DFT results

AgCu₅ [No. 65] | HSE06 hybrid DFT | density of states N(E) averaged over approximately E_F ± 0.2 eV: 0.228 states/eV per atom
RbGeAt3 [P21/m] | r²SCAN+rVV10 | rubidium electric field gradient (V_zz): -1.29 ×10²¹ V/m² | electric field gradient asymmetry η at the rubidium nucleus: 0.30 | absolute value of eQV_zz/h at the rubidium nucleus: 4.15 MHz | highest-frequency Rb NQR line: 2.11 MHz | germanium electric field gradient (V_zz): -5.58 ×10²¹ V/m² | electric field gradient asymmetry η at the germanium nucleus: 0.09
Cs₂TlInCl₄ [No. 10] | HSE06 hybrid DFT | theoretical bandgap: 3.58 eV
Cu(NH₃)₂Br [No. 15], mobile electrons | r²SCAN + SOC | maximum PF/τ at room temperature: 3.0 ×10¹⁰ W/(m K² s) | maximum PF/τ at 600 K: 8.3 ×10¹⁰ W/(m K² s) | maximum PF/τ at 900 K: 15 ×10¹⁰ W/(m K² s)
Ba6Rh2PBr3 [C2/m] | r²SCAN+rVV10 | average atomic basin volume of barium from Bader analysis: 29.4 Å3 | average atomic basin volume of rhodium from Bader analysis: 38.2 Å3 | average atomic basin volume of phosphorus from Bader analysis: 40.8 Å3 | average atomic basin volume of bromine from Bader analysis: 42.4 Å3
Eu(NH₃)(BH₄)₂ [No. 62] | r2SCAN meta-GGA | CBM effective mass: 1.60 m0
Ti3Cu [Pm-3n], neutral B interstitial, 32-atom cell, Ti-rich | PET-OMAD-S (machine-learned potential) | energy of formation: 0.58 eV
ordered Bi₂Se₁.₅S₁.₅ [No. 26], N(S), at (0, 0.31, 0.87), Wyckoff 2a | r²SCAN+rVV10 with HSE06 band edges (remark: further charges may be stable) | (3+/1-) defect level above the top of the valence band: 0.63 eV | (3+/1-) defect level below the bottom of the conduction band: 1.05 eV
RbMnScSe₃ [No. 63] | r²SCAN+rVV10 | hole eff. mass (b direction): 1.2 m0 | c-axis hole mass m_h,c: 3.8 m0 | hole effective mass along a: 9.2 m0
C₁₄H₁₈BrClN₂ [No. 2] | r²SCAN+rVV10 | hole effective mass m_h* at 17° from [010]: 32 m0
C₁₀H₁₀N₂O₆ [No. 14] | r²SCAN+rVV10 | nitrogen electric field gradient (V_zz): -6.84 ×10²¹ V/m² | electric field gradient asymmetry η at the nitrogen nucleus: 0.40 | absolute value of eQV_zz/h at the nitrogen nucleus: 3.38 MHz | highest-frequency N NQR line: 2.87 MHz
mawsonite (Cu₆Fe₂SnS₈) | r2SCAN meta-GGA (remark: not the ground state) | volume per atom: 18.0 Å³ per atom; vs expt.: volume = 18.22 Å³/atom (diffraction)
B2 IrAl [Pm-3m] | r²SCANh | lattice constant a: 2.984 angstrom; vs expt.: a = 2.983 Å (CsCl type)
RbScIn₂I₆ [No. 146] | HSE06 hybrid DFT | theoretical E_g^dir: 2.611 eV
Sr₃P₂O₈(0001) [R3̄m]/Li₃Sb(111) [Fm3̄m] heterojunction | r²SCAN+rVV10 with HSE06 band edges | valence band offset of Sr₃P₂O₈ with respect to Li₃Sb: -5.06 eV | conduction band offset of Sr₃P₂O₈ with respect to Li₃Sb: 1.45 eV
IrMn [No. 123] | DFT (PBEsol) | net magnetization: 0.00 μB per atom
Hf2AlGe [P21/m] | r2SCAN meta-GGA | single-crystal elastic constant C11: 257 GPa | single-crystal elastic constant C12: 77.4 GPa | single-crystal elastic constant C13: 89.7 GPa | single-crystal elastic constant C22: 225 GPa | single-crystal elastic constant C23: 103 GPa | single-crystal elastic constant C33: 186 GPa
P-4m2 AlInP2(112) [zincblende (110)] on I-42d CuInSe2(110), fit 2 | r²SCAN+rVV10 with dielectric-dependent hybrid r²SCAN band edges (remark: not checked against measurements) | valence band offset of AlInP₂ with respect to CuInSe₂: -0.51 eV | conduction band offset of AlInP₂ with respect to CuInSe₂: 1.09 eV
AgAsTeO₆ [No. 163], V(O), chemical potential limit: equilibrium with host decomposition phases | r²SCAN with HSE06 band edges (remark: further charges may be stable) | formation energy ΔE_f with the Fermi level at the center of the bandgap: 1.44 eV
Y₃O₂(SeO₃)₂Cl [No. 62] | r2SCAN meta-GGA | electron DOS effective mass: 6.1 m0 | effective density of states in the conduction band at room temperature: 3.8e+20 per cm³ | gap to the next-higher conduction band: 0.00 eV | m_h*: 4.1 m0 | valence band DOS mass: 4.6 m0 | hole effective density of states (Nv) at room temperature: 2.5e+20 per cm³
CoSnF4 [C2] | r²SCAN+U | abs(m_spin) on Co (SOC): 2.61 Bohr magnetons
La₆Ge₂SbTe₃ [No. 12], 121Sb Mössbauer spectrum | r²SCAN+rVV10 | isomeric shift of Sb referred to InSb: 1.14 mm/s | Sb quadrupole coupling constant: -1.00 mm/s | antimony electric field gradient (V_zz): 2.29 ×10²¹ V/m² | electric field gradient asymmetry η at the antimony nucleus: 0.29
Cu4HfSe4 [I-42m] | r2SCAN meta-GGA | Cu 3d orbital occupancy per atom: 9.8 | copper 3d band centre (filled states only, valence band top at zero): -2.00 eV | Hf 5d orbital occupancy per atom: 3.2 | Se 4p orbital occupancy per atom: 4.7 | selenium 4p band centre (filled states only, valence band top at zero): -3.61 eV
CsYbCoS₃ [No. 63] | r²SCAN+rVV10 | theoretical density: 4.96 g/cm^3